First-principles data

PBEsol gives Ni4W (space group I4/m) (ε_[110] = +1.2%, uniaxial) a mean atomic volume of 11 Å^3/atom. Experiment gives unstrained Ni4W (I4/m) a volume of 11.67 Å³/atom (diffraction). r²SCAN+U gives Mn3Li5O8 (space group P1) a mean atomic volume of 9 Å^3/atom. r2SCAN gives Ag2O3 (space group Fdd2) a mean atomic volume of 13 Å^3/atom. Experimentally, it has a volume of 12.36 Å³/atom (diffraction). r2SCAN predicts that RhIrGa4 (space group I41/amd) has a mean atomic volume of 17 Å^3/atom. r²SCAN+U gives TiCoNa2F8 (space group Cmmm) a mean atomic volume of 13 Å^3/atom. PBEsol predicts that kesterite ZnCu2GeS4 (space group I-4) has a mean atomic volume of 18 Å^3/atom. SevenNet-0 (machine-learned potential) predicts that BiY3O7 (space group Cmcm) has a mean atomic volume of 14 Å^3/atom. rigid-ion Morse (force field) gives ZnZrO3 (space group R3c) a mean atomic volume of 12 Å^3/atom.